DFT results

BaGe2O5 (space group Cmce) by DFT (r2SCAN) → modulus of rigidity 63 GPa, modulus of elasticity in tension 159 GPa
CoMnN2 (space group R-3m) by DFT (r2SCAN) → modulus of rigidity 138 GPa, modulus of elasticity in tension 351 GPa
CaO2 (space group Immm) by DFT (r2SCAN) → modulus of rigidity 42.1 GPa, modulus of elasticity in tension 111 GPa, Poisson's ratio 0.32, density ρ 3.14 g cm⁻³, inverse volume compressibility 101 GPa, universal elastic anisotropy index 2.7 [expt.: CaO2 (I4/mmm): density 3.23 g/cm³]
Y6PdCu5 (space group Cmmm) by DFT (r2SCAN) → modulus of rigidity 35.8 GPa, modulus of elasticity in tension 93.1 GPa, Poisson's ratio 0.30, density ρ 6.34 g cm⁻³, inverse volume compressibility 78.1 GPa, universal elastic anisotropy index 0.00
Rb3TlCu2Nb2O2Te6 (space group P-1) by DFT (r2SCAN) → modulus of rigidity 6 GPa, modulus of elasticity in tension 15 GPa
SrCa3Ag4 (space group Pmm2) by DFT (r2SCAN) → modulus of rigidity 15.1 GPa, modulus of elasticity in tension 39.7 GPa, Poisson's ratio 0.31, density ρ 4.74 g cm⁻³, inverse volume compressibility 35.1 GPa, universal elastic anisotropy index 0.56
Cs2NaAlAs2 (space group Ibam) by r2SCAN+rVV10 → modulus of rigidity 14 GPa, modulus of elasticity in tension 36 GPa
SbB3O6 (space group C2) by DFT (r2SCAN) → modulus of rigidity 40.1 GPa, modulus of elasticity in tension 98.2 GPa, Poisson's ratio 0.22, density ρ 3.76 g cm⁻³, inverse volume compressibility 40.7 GPa, universal elastic anisotropy index 7.4
HfGe2O6 (space group P42/mnm) by DFT (r2SCAN) → modulus of rigidity 128 GPa, modulus of elasticity in tension 326 GPa
C30H30N2O16Y2 (space group P-1) by r2SCAN+rVV10 → modulus of rigidity 9.4 GPa, modulus of elasticity in tension 24.7 GPa, Poisson's ratio 0.31, density ρ 1.82 g cm⁻³, inverse volume compressibility 15.4 GPa, universal elastic anisotropy index 11
Ti3InO (space group Pm-3m) by DFT (r2SCAN) → modulus of rigidity 82 GPa, modulus of elasticity in tension 206 GPa
diaspore (AlO(OH)) (space group Pnma) by DFT (r2SCAN) → modulus of rigidity 121 GPa, modulus of elasticity in tension 289 GPa [expt.: shear modulus 117.2 GPa (by Brillouin spectroscopy, on a single crystal)]